Simulation summary

EuBi$_2$ (#63)
functional: r2SCAN
largest atomic moment: 6.88 μB
magnetisation: 0.00 T
size of the spin polarisation at Fermi level: 0.0 %
lead of parallel spins over the best other order: -10 meV per magnetic atom

NiCu$_2$Al (#216)
functional: PBEsol
formation energy: -0.28 eV/atom

GaVO$_4$ (#63)
functional: r2SCAN
density: 4.46 g/cm³
energy above competing phases: -23 meV/atom
cohesive energy: 5.48 eV/atom

HfSSe (#156), sheet, 5 layers thick
functional: PET-OMAD-S+D3(BJ) (machine-learned potential)
cleavage energy: 0.72 J/m2

zinc blende BeS, uniaxial [110] strain of +0.5%
functional: LDA
computed smallest direct gap: 5.466 eV

LaSb$_2$O$_4$Cl (#123)
functional: r2SCAN
density: 5.97 g/cm³
energy above competing phases: 72 meV/atom
cohesive energy: 4.81 eV/atom

tetragonal SiS$_2$
functional: the Bethe-Salpeter equation (on r²SCAN's bands)
binding energy of the lowest singlet exciton by the Bethe-Salpeter equation: 0.224 eV

Mg$_7$H$_{12}$F$_2$ (#8)
functional: HSE06
computed band gap: 5.77 eV

Na$_2$ZnSiSe$_4$ (#121)
functional: HSE06
computed least direct gap: 3.02 eV

VMo$_3$C$_4$ (#160)
functional: r2SCAN
formation energy: -0.23 eV/atom

MnSb2F12 (R-3)
functional: r²SCAN+U
magnetic moment: 0.00 μB/atom

CoB$_2$ (#62)
functional: r2SCAN
magnetic moment: 0.00 μB/atom

Y$_2$SnSe$_5$ (#15)
functional: r²SCAN+rVV10
formation energy: -1.44 eV/atom

BaAgCu$_3$S$_3$ (#63)
functional: r2SCAN
formation energy: -0.72 eV/atom

IrPdSi2 (P4/mmm)
functional: PBEsol
lowest optical phonon at the zone centre (negative if imaginary): 60.36 cm⁻¹

SnO$_2$ (#186), sheet, 2 layers thick
functional: r²SCAN+D3(BJ)
cleavage energy: 0.41 J/m2

MgMn$_2$As$_2$ (#164), double counting: following, kelvin: 600
functional: PBEsol+DMFT at 600 K
magnetic ions' share of the states at the poorer edge of the gap by DMFT, taken as 0 if there is no gap or a wide band sets it: 43 %

LiMnF4 (C2/c)
functional: r²SCAN+U+rVV10
largest atomic moment: 3.24 μB
magnetisation: 0.00 T
lead of parallel spins over the best other order: -8.8 meV per magnetic atom

EuTl (Pm-3m)
functional: r2SCAN
largest atomic moment: 6.93 μB
magnetisation: 0.00 T
size of the spin polarisation at Fermi level: 0.0 %
lead of parallel spins over the best other order: -11 meV per magnetic atom

Cl-doped V Σ3(112) grain boundary
functional: VASP (PBEsol)
boundary energy: -0.135 J/m²
segregation energy: -0.391 eV per solute
segregation energy of the least bound solute: -0.391 eV
boundary expansion: 0.582 Å

zinc blende MgSe
functional: MACE-MPA-0 (machine-learned potential)
volume: 27.1 Å³/atom

CsH (Pm-3m)
functional: r²SCAN+rVV10
density: 4.17 g/cm³
energy above competing phases: -73 meV/atom
cohesive energy: 1.86 eV/atom
lab value: CsH (Fm-3m): cohesive energy 82.7 kcal/mol (298 K); CsH (cubic, Fm-3m): density 3.42 g/cm³ (298 K)

SrTiO$_3$ (#99), (001) biaxial strain, ε = +0.8%
functional: PBEsol
lowest optical phonon at the zone centre (negative if imaginary): -121.6 cm⁻¹

LaBiMn$_2$O$_6$ (#146)
functional: PBE0
computed band gap: 2.20 eV

Li$_5$Mg$_3$MoO$_8$F (#1)
functional: r2SCAN
formation energy: -2.56 eV/atom

gamma-CuTi-type TiAg
functional: PBEsol
volume: 16.6 Å³/atom
lab value: TiAg (P4/mmm): volume 17.17 Å³/atom (diffraction)

Mn$_2$GaC MAX phase (#194), double counting: fixed, kelvin: 600
functional: PBEsol+DMFT at 600 K with a fixed double counting
magnetic ions' share of the states at the poorer edge of the gap by DMFT, taken as 0 if there is no gap or a wide band sets it: 0.0 %

LiCd$_2$AlS$_4$ (#82)
functional: a learned potential, harmonic, on a structure that the potential relaxed and DFT didn't
lowest optical phonon at Γ (negative if imaginary) by a learned potential: 68 cm⁻¹
highest phonon at Γ without the LO shift by a learned potential: 452 cm⁻¹
lowest phonon among the waves that double the cell (negative if imaginary) by a learned potential: 48 cm⁻¹
most imaginary phonon (negative, or 0 if there is none) by a learned potential: 0 cm⁻¹
top of the phonon spectrum by a learned potential: 490 cm⁻¹
mean phonon frequency by a learned potential: 243 cm⁻¹

Ruddlesden-Popper Sr$_2$TiO$_4$ (#139)
functional: DD-RSH-CAM
computed band gap by DD-RSH-CAM: 4.83 eV
lab value: band gap 3.52 eV (powder, 295 K, diffuse reflectance)

Mn2RhSe4 (Imma)
functional: r²SCAN+rVV10
formation energy: -0.69 eV/atom

Cd2HfSnO6 (I4mm), at 6 GPa
functional: LDA
volume: 12.8 Å³/atom

Sr$_2$MnO$_3$Cl (#129)
functional: r2SCAN
formation energy: -2.75 eV/atom